First-principles data

trigonal TiSi2N4 in P-3m1; a learned potential, on a structure that the potential relaxed and DFT didn't; equilibrium volume V0 from ML force field relaxation only (no DFT relaxation) 10.18 Å³ per atom; formation energy from a machine-learning potential on its own relaxed structure without DFT relaxation -1.219 eV atom⁻¹; ΔE_MLIP vs. competing phases (MLIP-relaxed, not DFT-relaxed) 130 meV per atom
rhombohedral KCd4P3 in R-3m; r2SCAN+rVV10; total magnetic moment per atom 0.00 Bohr magnetons per atom
hexagonal ordered W0.5Mo0.5S2 in P-6m2, +1% biaxial strain in the (0001) plane; GW (G0W0 from LDA); calculated bandgap energy 1.25 eV [lab value: unstrained W0.5Mo0.5S2 (alloy, P63/mmc): band gap 1.4 eV (photoluminescence at ambient conditions)]
trigonal Li5In2Te in P3m1; r2SCAN+rVV10; volume per atom 20.7 Å³ per atom
cubic Pt in Fm-3m, -1.6% uniaxial strain along [110]; r²SCAN; calculated bandgap energy 0.00 eV [lab value: unstrained Pt (Fm-3m): band gap 0 eV (a metal, no gap)]
hexagonal HfPdZn in P-62m; r²SCAN; ρ_calc 11.51 g cm⁻³; cohesive energy Ec 4.54 eV atom⁻¹; N(EF) 0.54 per eV per atom
triclinic BaGeO3 in P-1; r2SCAN+rVV10; formation energy per atom -2.54 eV atom⁻¹
monoclinic Zn2Fe3O6 in C2/m; r2SCAN+U; ρ_calc 5.63 g cm⁻³; energy above the lowest-energy combination of other phases 115 meV per atom
SrCaS2 in P4/mmm; PBEsol; volume per atom 24.7 Å³ per atom
orthorhombic BaUO3 in Pnma; r2SCAN+rVV10; volume per atom 17.1 Å³ per atom
delafossite AgAlO2 in R-3m; HSE06; calculated minimum direct band gap 4.15 eV
zinc-blende ZnTe, -3.6% biaxial strain in the (001) plane; optB86b-vdW; hole eff. mass (directional harmonic avg.) 0.179 m_e; strain energy 15.51 meV per atom; mean in-plane stress σ∥ (positive = tensile) -2.506 GPa [lab value: unstrained ZnTe (F-43m): hole mass 0.6 m_e (300 K)]
rhombohedral LuAu2Zn in R-3m; r²SCAN; bulk modulus K 100 GPa
tetragonal LaRu2As2 in I4/mmm; r²SCAN; ρ(300 K) 85.2 μΩ cm
monoclinic Fe6C in C2/m; r²SCAN; ρ_calc 7.54 g cm⁻³; energy above the lowest-energy combination of other phases 95 meV per atom; cohesive energy Ec 4.99 eV atom⁻¹; N(EF) 0.43 per eV per atom
B3AlP4 in P3m1; PET-OMAD-S (machine-learned potential) (remark: without LO-TO splitting); ω_max(Γ) 737 1/cm
orthorhombic FeOsO4 in P21212; r2SCAN+U; ferromagnetic stabilization energy relative to the lowest competing magnetic order -168 meV per magnetic atom
FeTiF8 in P-1; r2SCAN+U+rVV10; calculated bandgap energy 1.87 eV
tetragonal MnFe in P4/mmm, -1.5% biaxial strain in the (100) plane; MEAM (force field); softest optical mode frequency at q = 0 (negative if unstable) 138.4 1/cm
tetragonal Pd5CdAs in P4/mmm; r²SCAN; ρ_calc 10.57 g cm⁻³; energy above the lowest-energy combination of other phases -47 meV per atom; cohesive energy Ec 3.91 eV atom⁻¹; N(EF) 0.29 per eV per atom
monoclinic AlNbO4 in C2/c; PBE (remark: doubtful: it includes the strain energy of another functional's geometry); formation energy per atom -2.71 eV atom⁻¹
Li2SrCaH6 in Fm-3m; HSE06; calculated minimum direct band gap 2.49 eV
Mo3Co3Sn2Si2 in Pm; r²SCAN; ρ_calc 8.276 g cm⁻³; average nearest-neighbour interatomic distance 2.369 Å; lattice constant a 6.264 Å; lattice parameter b 3.591 Å; unit-cell parameter c 6.764 Å; conventional-cell β 90.31 degrees
rutile-type PdF2; PBE0; site magnetic moment (max.) 1.44 μB; Js 0.00 T; ferromagnetic stabilization energy relative to the lowest competing magnetic order -73 meV per magnetic atom